r2SCAN+D4 gives CdCaSi [Cmcm] a cell volume per atom of 23.2 Å³ per atom.
r2SCAN predicts that GeAs [Fm-3m] has a cell volume per atom of 19.4 Å³ per atom.
PBEsol gives Cu2ScYSi2 [Imm2] a cell volume per atom of 16.8 Å³ per atom.
LAK predicts that HgLaTlBr6 [P312] (1 GPa) has a cell volume per atom of 37.0 Å³ per atom.
PBEsol predicts that Pb4SSeTe2 [Imm2] has a cell volume per atom of 30.4 Å³ per atom.
optPBE-vdW predicts that InNi2Ce [Fm-3m] has a cell volume per atom of 18.2 Å³ per atom.
r2SCAN predicts that NbAgCs2O4 [I-4] has a cell volume per atom of 21.4 Å³ per atom.
LDA gives Pb3GeSn2 [P3m1] a cell volume per atom of 34.4 Å³ per atom.
r2SCAN predicts that Mg2PaNpO8 [Cmmm] has a cell volume per atom of 12.7 Å³ per atom.
LDA gives Mo2WS5Te [P3m1] ((0001) in-plane biaxial strain of +1%) a cell volume per atom of 18.2 Å³ per atom.
r2SCAN+rVV10 gives AlSnO2 [P21/c] a cell volume per atom of 13.7 Å³ per atom.
r2SCAN+rVV10 predicts that Zr2Sb2H [C2/m] has a cell volume per atom of 19.2 Å³ per atom.
r2SCAN+rVV10 gives Ni2RuGe4 [R-3m] a cell volume per atom of 14.8 Å³ per atom.
r2SCAN+rVV10 predicts that MoCuTe2S6 [P1] has a cell volume per atom of 24.2 Å³ per atom.
r2SCAN gives Fe3GaSi2 [P6/mmm] a cell volume per atom of 13.5 Å³ per atom.
r2SCAN gives Sn2Nb4TaTi [P-4m2] a cell volume per atom of 18.5 Å³ per atom.
r2SCAN gives Ru5Ti2SiB2 [P4/mbm] a cell volume per atom of 12.2 Å³ per atom.
PBEsol predicts that CuPtW [P4/nmm] has a cell volume per atom of 14.0 Å³ per atom.
r2SCAN+D3(BJ)-ATM predicts that CuNaSe [Cmcm] (8 GPa) has a cell volume per atom of 17.5 Å³ per atom. Experiment gives CuNaSe (P4/nmm) at ambient pressure a volume of 19.11 Å³/atom (diffraction).
r2SCAN predicts that Cs2PuO4H2 [P-1] has a cell volume per atom of 17.8 Å³ per atom.
r2SCAN+rVV10 gives MgRbCl3 [P6_3/mmc] a cell volume per atom of 25.2 Å³ per atom.
r2SCAN gives Nb6TaTi [Amm2] a cell volume per atom of 17.9 Å³ per atom.
r2SCAN predicts that AuSc4GeC2 [P-6m2] has a cell volume per atom of 16.7 Å³ per atom.
r2SCAN+U gives CeKBr3 [C2/m] a cell volume per atom of 35.6 Å³ per atom.
r2SCAN gives GaScLi2 [F-43m] a cell volume per atom of 17.3 Å³ per atom.
PET-OMAD-S+D3(BJ) (machine-learned potential) gives AlBAs2 [P-4m2] a cell volume per atom of 17.6 Å³ per atom.
MACE-MPA-0 (machine-learned potential) predicts that Cd2NaCsP2 [P4mm] has a cell volume per atom of 28.9 Å³ per atom.
HSE06+D3 gives HgZnGe2As4 [I-4] a cell volume per atom of 23.0 Å³ per atom.
MACE-MPA-0 (machine-learned potential) predicts that SiO2 [P21/c] (+1.5% biaxial strain in the (100) plane) has a cell volume per atom of 16.1 Å³ per atom. In experiments on unstrained SiO2 (P3121), the volume is 12.56 Å³/atom (diffraction).
mBEEF gives NbInO4 [Pnc2] a cell volume per atom of 12.3 Å³ per atom. Experiment gives NbInO4 (P2/c) a volume of 11.96 Å³/atom (diffraction).
SOGGA11 predicts that LuLaS2 [P4/mmm] has a cell volume per atom of 22.0 Å³ per atom.
r2SCAN gives Cu3La2Ca [P4/mmm] a cell volume per atom of 23.6 Å³ per atom.